First-principles data

Q: What does DFT (r2SCAN) give for orthorhombic Zr3FeAu in Fmmm?
A: The maximum integrated spin magnetization within an atomic sphere is 0.42 μ_B.

Q: What does DFT (r2SCAN) give for ScFe6Ge4 in R-3m?
A: The maximum integrated spin magnetization within an atomic sphere is 2.71 μ_B and the energy by which the best altermagnetic configuration is favored over the best non-altermagnetic one is -312 meV per magnetic atom.

Task: estimate the r2SCAN+U result for Ce2AcUO8 in Pmmm.
Answer: maximum integrated spin magnetization within an atomic sphere 0.88 μ_B

Task: estimate the DFT (r2SCAN) result for CaFeIr in Imma.
Answer: maximum integrated spin magnetization within an atomic sphere 2.99 μ_B and energy by which the best altermagnetic configuration is favored over the best non-altermagnetic one -103 meV per magnetic atom

Q: What does r2SCAN+U give for Sr2CoTeO6 in P-1?
A: The maximum integrated spin magnetization within an atomic sphere is 2.61 μ_B.
As measured, Sr2CoTeO6 (P21/c) has an ordered moment of 2.25 μB (for Co, 4 K, neutron powder diffraction).

Q: What does r2SCAN+U give for triclinic SrZnV(PO4)2 in P-1?
A: The maximum integrated spin magnetization within an atomic sphere is 2.23 μ_B.

Task: estimate the DFT (r2SCAN) result for Ti2FePt2CuAl2 in P-4m2.
Answer: maximum integrated spin magnetization within an atomic sphere 2.20 μ_B

Task: estimate the DFT (r2SCAN) result for orthorhombic NaCuPaSe3 in Cmcm.
Answer: maximum integrated spin magnetization within an atomic sphere 0.98 μ_B

Q: What does r2SCAN+U give for CaV2(HPO4)(PO4)2 in P21/c?
A: The maximum integrated spin magnetization within an atomic sphere is 1.56 μ_B and the energy by which the best altermagnetic configuration is favored over the best non-altermagnetic one is -0.5 meV per magnetic atom.

Q: What does DFT (r2SCAN) give for cubic La3Co4Sn4 in I-43m?
A: The maximum integrated spin magnetization within an atomic sphere is 1.46 μ_B and the energy by which the best altermagnetic configuration is favored over the best non-altermagnetic one is -15 meV per magnetic atom.

Q: What does DFT (r2SCAN) give for orthorhombic Co6ZnGa5 in Cmmm?
A: The maximum integrated spin magnetization within an atomic sphere is 0.87 μ_B.

Q: What does DFT (r2SCAN) give for cubic elemental manganese in Im-3m?
A: The maximum integrated spin magnetization within an atomic sphere is 3.84 μ_B.
Experimentally, Mn (α-Mn, I-43m) has an ordered moment of 1.78 μB (for Mn, second of four inequivalent Mn sites).

Task: estimate the r2SCAN+rVV10 result for tetragonal Ra2PuS6 in P42/nmc.
Answer: maximum integrated spin magnetization within an atomic sphere 4.08 μ_B

Q: What does DFT (r2SCAN) give for VRhP in P-62m?
A: The maximum integrated spin magnetization within an atomic sphere is 1.63 μ_B.

Task: estimate the DFT (r2SCAN) result for cubic Ca3Co4Ga4 in I-43m.
Answer: maximum integrated spin magnetization within an atomic sphere 1.37 μ_B, avg. spin splitting (VBM − 1 eV to VBM) 0.077 eV, average spin splitting in the lowest 1 eV of unoccupied states 0.095 eV and energy by which the best altermagnetic configuration is favored over the best non-altermagnetic one 4.9 meV per magnetic atom

Q: What does r2SCAN+U give for Ca2FeAlO5 in Pnma?
A: The maximum integrated spin magnetization within an atomic sphere is 3.71 μ_B, the avg. spin splitting (VBM − 1 eV to VBM) is 0.015 eV, the average spin splitting in the lowest 1 eV of unoccupied states is 0.005 eV and the energy by which the best altermagnetic configuration is favored over the best non-altermagnetic one is 0.3 meV per magnetic atom.